First-principles data

compound & symmetry & method & volume per atom [Å³ per atom] & observed \\
\hline
rhombohedral GaIn$_3$N$_4$ & R-3m & DFT-PBEsol & 11.7 & - \\
L12 Rh$_3$Ta & Pm-3m & DFT-r2SCAN & 14.4 & volume = 14.38 Å³/atom (diffraction) \\
trigonal S$_7$SnY$_4$ & P-3m1 & DFT (LDA) & 23.8 & - \\
monoclinic S$_{10}$SnW$_4$ & Cm & rVV10 & 19.9 & - \\
cubic Al$_3$Mn$_2$Si & Fd-3m & DFT-r2SCAN & 13.8 & - \\
monoclinic S$_2$SeZn$_3$ & Cc & r²SCAN+rVV10 & 20.3 & - \\
monoclinic AlInS$_2$ & C2/c & DFT-HSE06 & 25.8 & - \\
NbSn2 & Fddd & DFT-r2SCAN & 22.5 & volume = 22.19 Å³/atom (diffraction) \\
thortveitite-type scandium digermanate & - & DFT (LDA) & 12.0 & - \\
orthorhombic B$_8$Mn$_3$Mo$_3$ & Pmm2 & DFT-r2SCAN & 8.9 & - \\
monoclinic Gd$_2$O$_5$Sn & Cm & r²SCAN+rVV10 & 13.8 & - \\
orthorhombic CaRuZn$_3$ & Cmcm & DFT-r2SCAN & 17.7 & - \\